First-principles data

| Compound | Space group | System | measured | Method | Result |
|---|---|---|---|---|---|
| orthorhombic zinc monoarsenide | - | temperature: 300 | thermal conductivity = 2 W/(m K) (295 K, total conductivity measured at 2-400 K) | Boltzmann equation in r²SCAN | Tr(κ<sub>L</sub>)/3 at 300 K from DFT (r2SCAN) and the Boltzmann transport equation 3.37 W/(m·K); lowest directional κ<sub>L</sub> at 300 K (r2SCAN, phonon BTE) 2.90 W/(m·K); ratio of largest to smallest principal lattice thermal conductivity at 300 K from the phonon Boltzmann equation at the r²SCAN level 1.25; average relative linewidth ⟨Γ/ω⟩ at 300 K from the r2SCAN phonon Boltzmann equation 3.89 %; wave-like tunneling fraction of the lattice thermal conductivity at 300 K from the Boltzmann transport equation with r2SCAN 6.07 % |
| Y<sub>2</sub>O<sub>2</sub>Te (yttrium oxytelluride) | C2/c | temperature: 300 | - | Boltzmann equation in r²SCAN | Tr(κ<sub>L</sub>)/3 at 300 K from DFT (r2SCAN) and the Boltzmann transport equation 5.13 W/(m·K); lowest directional κ<sub>L</sub> at 300 K (r2SCAN, phonon BTE) 2.44 W/(m·K); ratio of largest to smallest principal lattice thermal conductivity at 300 K from the phonon Boltzmann equation at the r²SCAN level 2.78; mean relative phonon linewidth at 300 K (r2SCAN) 1.7 %; wave-like tunneling fraction of the lattice thermal conductivity at 300 K from the Boltzmann transport equation with r2SCAN 4.49 % |
| ReB2S4 | P-1 | temperature: 300 | - | Boltzmann equation in r²SCAN+rVV10 | Tr(κ<sub>L</sub>)/3 at 300 K from DFT (r2SCAN) and the Boltzmann transport equation 58.31 W/(m·K); mean phonon Γ/ω (r2SCAN+vdW, 300 K) 0.3 %; wave-like tunneling fraction of the lattice thermal conductivity at 300 K from the Boltzmann transport equation with r2SCAN 1.00 % |
| Se<sub>5</sub>S | C2/c | temperature: 300 | - | Boltzmann equation in r²SCAN+rVV10 | Tr(κ<sub>L</sub>)/3 at 300 K from DFT (r2SCAN) and the Boltzmann transport equation 0.81 W/(m·K); lowest directional κ<sub>L</sub> at 300 K (r2SCAN, phonon BTE) 0.38 W/(m·K); ratio of largest to smallest principal lattice thermal conductivity at 300 K from the phonon Boltzmann equation at the r²SCAN level 4.31; average relative linewidth ⟨Γ/ω⟩ at 300 K from the r2SCAN phonon Boltzmann equation 4.80 %; wave-like tunneling fraction of the lattice thermal conductivity at 300 K from the Boltzmann transport equation with r2SCAN 17.81 % |
| orthorhombic BeSiN2 | Pna21 | temperature: 300, grain: 20 | - | Boltzmann equation in r²SCAN | Tr(κ<sub>L</sub>)/3 at 300 K from DFT (r2SCAN) and the Boltzmann transport equation 144.62 W/(m·K); lowest directional κ<sub>L</sub> at 300 K (r2SCAN, phonon BTE) 140.44 W/(m·K); ratio of largest to smallest principal lattice thermal conductivity at 300 K from the phonon Boltzmann equation at the r²SCAN level 1.05; average relative linewidth ⟨Γ/ω⟩ at 300 K from the r2SCAN phonon Boltzmann equation 0.16 %; wave-like tunneling fraction of the lattice thermal conductivity at 300 K from the Boltzmann transport equation with r2SCAN 0.18 %; mean phonon thermal conductivity κ<sub>ph</sub> at 300 K and 20 nm grain size calculated with the r2SCAN functional 21.5 W/(m·K) |